First-principles data

r2SCAN with HSE06 band edges run on CoSn2/GaAs(001) (remark: this method failed its lab check) finished: electron barrier = 0.70 eV, hole barrier = 0.53 eV
hybrid DFT (HSE06) run on FeSi-type RuGe, [001] axis strained uniaxially by +1.5% (remark: doubtful) finished: theoretical band gap = 0.47 eV; vs experiment: unstrained RuGe (B20 cubic, P213): band gap = 0.15 eV (ceramic, electrical resistivity)
r2SCAN+U+rVV10 run on tetragonal CuFeI4 in I-4 finished: nearest neighbours (Fe–I) = 2.58 Å, nearest neighbours (Cu–I) = 2.59 Å
DFT (r2SCAN) run on monoclinic HfZrTiNiPd3As4 in Pm finished: resistivity times mean free path along worst axis = 227 ×10⁻¹⁶ Ω m²